According to DFT-r2SCAN, Mo2CrPtN (P4/mmm) has a bulk modulus of 247 GPa.
According to r²SCAN+rVV10, In2Se2S (C2/m) has a bulk modulus of 24 GPa.
At the r²SCAN+U level, CsMoP2O7 (P21/c) shows a bulk modulus of 60 GPa.
At the MACE-MPA-0 (machine-learned potential) level, Cu3AgGa4O8 (R-3m) shows a bulk modulus of 131 GPa.
At the DFT-r2SCAN level, TiNi4Au (F-43m) shows a bulk modulus of 210 GPa.
At the DFT-r2SCAN level, In3SnSi4O14 (P2) shows a bulk modulus of 153 GPa.
At the r²SCAN+U level, K2MnPO3F4 (P21/c) shows a bulk modulus of 32 GPa.
According to DFT-HSE06, VB4 (Immm) has a bulk modulus of 275 GPa.
According to r²SCAN+rVV10, perovskite SrCeO3 has a bulk modulus of 126 GPa. Measurements on it find a bulk modulus of 110.1 GPa (orthorhombic perovskite (Pbnm), powder, equation of state).
According to r²SCAN+rVV10, SrCa2As2 (P-3m1) has a bulk modulus of 41 GPa.
At the DFT-PBEsol level, Cd2B (P-3m1) shows a bulk modulus of 93 GPa.
According to DFT-r2SCAN, Ba2LaTaO6 (C2/m) has a bulk modulus of 132 GPa.
At the DFT-r2SCAN level, La3Pd2Zn9 (Immm) shows a bulk modulus of 79 GPa.
According to DFT-r2SCAN, Ti3AlB4 (Pmmm) has a bulk modulus of 201 GPa.
According to DFT-r2SCAN, ScIn3S6 (R3) has a bulk modulus of 84 GPa.
According to DFT-PBEsol, CsNaCd2Sb2 (P-3m1) has a bulk modulus of 26 GPa.
According to r²SCAN+rVV10, Re2O4Cl5 (P1) has a bulk modulus of 13 GPa.
According to DFT-r2SCAN, LaScSi (I4/mmm) has a bulk modulus of 65 GPa.
At the DFT-r2SCAN level, SrMn2P2 (I4/mmm) shows a bulk modulus of 56 GPa.
At the EAM (force field) level, Ta14MoW (Cmmm) shows a bulk modulus of 201 GPa.
According to DFT-r2SCAN, Rb2Zn(SeO4)2·6H2O (P21/c) has a bulk modulus of 26 GPa.
At the r²SCAN+rVV10 level, K2SnCl2F2 (Pnma) shows a bulk modulus of 21 GPa.
According to DFT-r2SCAN, Sr2NbIrO6 (Fm-3m) has a bulk modulus of 195 GPa.
At the DFT-r2SCAN level, WNiRu2 (P4/mmm) shows a bulk modulus of 312 GPa.